DFT results

Q: What does PBE0 give for rhombohedral thallium bismuth sulfide TlBiS₂ (R3̄m, #166)?
A: The volume is 27 Å³ per atom.
Experiment gives TlBiS2 (R-3m) a volume of 26.59 Å³/atom (295 K, diffraction).

Q: What does PBEsol give for tetragonal potassium zinc hydride K₂ZnH₄ (I4/mmm, #139)?
A: The volume is 14 Å³ per atom.

Q: What does r2SCAN+D3(BJ) give for monoclinic C₆H₉N₃O₂ (P2₁, #4)?
A: The volume is 8 Å³ per atom.
Experimentally, C6H9N3O2 (P21) has a volume of 9.02 Å³/atom (295 K, diffraction).

Task: estimate the optB88-vdW+U result for trigonal CdS₃SeZn₃ (P3m1, #156).
Answer: volume 22 Å³ per atom

Task: estimate the r2SCAN result for hexagonal Co₂In intermetallic (P6₃/mmc, #194).
Answer: volume 14 Å³ per atom

Task: estimate the r2SCAN result for YCo2B2 (Fddd).
Answer: volume 12 Å³ per atom
Experiment gives YCo2B2 (I4/mmm) a volume of 11.84 Å³/atom (diffraction).

Task: estimate the PET-OMat-S (machine-learned potential) result for tetragonal gold germanide Au₈Ge (I4/mmm, #139).
Answer: volume 18 Å³ per atom

Task: estimate the PET-OMAD-S (machine-learned potential) result for orthorhombic magnesium aluminum indium selenide MgAlInSe₄ (Imma, #74).
Answer: volume 24 Å³ per atom

Q: What does r2SCAN give for orthorhombic Al₃As₄Ga₄P₃ (Imm2, #44)?
A: The volume is 22 Å³ per atom.

Task: estimate the HSE06 result for tetragonal MoZnAl₂ intermetallic (I4̄m2, #119).
Answer: volume 15 Å³ per atom

Q: What does PET-OMAD-S (machine-learned potential) give for orthorhombic CuP₃Si₂ (Imm2, #44)?
A: The volume is 18 Å³ per atom.

Task: estimate the r2SCAN result for cubic copper germanide Cu₃Ge (Fm3̄m, #225).
Answer: volume 12 Å³ per atom